Calculated properties

- Ba$_{3}$Tb$_{2}$P$_{4}$S$_{16}$ [Pbcn, orthorhombic], structure from r2SCAN relaxation: LC-ωPBE (remark: 4f levels left out) theoretical minimum direct energy gap 8.51 eV
- alpha′-NaV$_{2}$O$_{5}$: HSE06 theoretical minimum direct energy gap 1.55 eV [observed: optical gap = 0.9 eV (single crystal, 300 K, ellipsometry)]